K2Ce(PO4)2 in I41/amd / PBE / unit-cell parameter c: 17.946 Å [measured: a = 7.032, c = 16.68 Å (diffraction)]
K2NiF4-type Ca₂SiO₄, +2% biaxial strain in the (100) plane / r²SCAN / unit-cell parameter c: 11.87 Å / mass per unit volume: 3.764 g/cm^3 / average nearest-neighbor distance: 1.964 Å / shortest Si nearest-neighbour distance: 1.759 Å / longest Si bond length in the first coordination shell: 1.828 Å / strain component in the direction normal to (100): -1.339 % [measured: unstrained Ca2SiO4 (orthorhombic): density 2.97 g/cm³ (second of two orthorhombic forms listed); unstrained Ca2SiO4 (α_HP, I4/mmm): a = 3.564, c = 11.66 Å]
MoSn₃S₇Te in P3m1, no. 156 / r2SCAN+rVV10 (remark: doubtful: two programs disagree under rev-vdW-DF2) / unit-cell parameter c: 24.27 Å
wurtzite ZnTe, +0.75% biaxial strain in the (10-10) plane / r²SCAN / unit-cell parameter c: 7.154 Å / mass per unit volume: 5.551 g/cm^3 / average nearest-neighbor distance: 2.649 Å / shortest Te nearest-neighbour distance: 2.649 Å / longest Te bond length in the first coordination shell: 2.666 Å / strain component in the direction normal to (101̄0): -0.529 % [measured: unstrained ZnTe (F-43m): density 5.51 g/cm³ (300 K); unstrained ZnTe (P63mc): a = 4.27, c = 6.99 Å (diffraction)]
intermetallic Pt₄Cu₃ in R3, no. 146, -0.5% uniaxial strain along [1-100] / r²SCAN / unit-cell parameter c: 6.613 Å / mass per unit volume: 16.62 g/cm^3 / average nearest-neighbor distance: 2.663 Å / shortest Cu nearest-neighbour distance: 2.646 Å / longest Cu bond length in the first coordination shell: 2.725 Å / average lateral strain: 0.185 %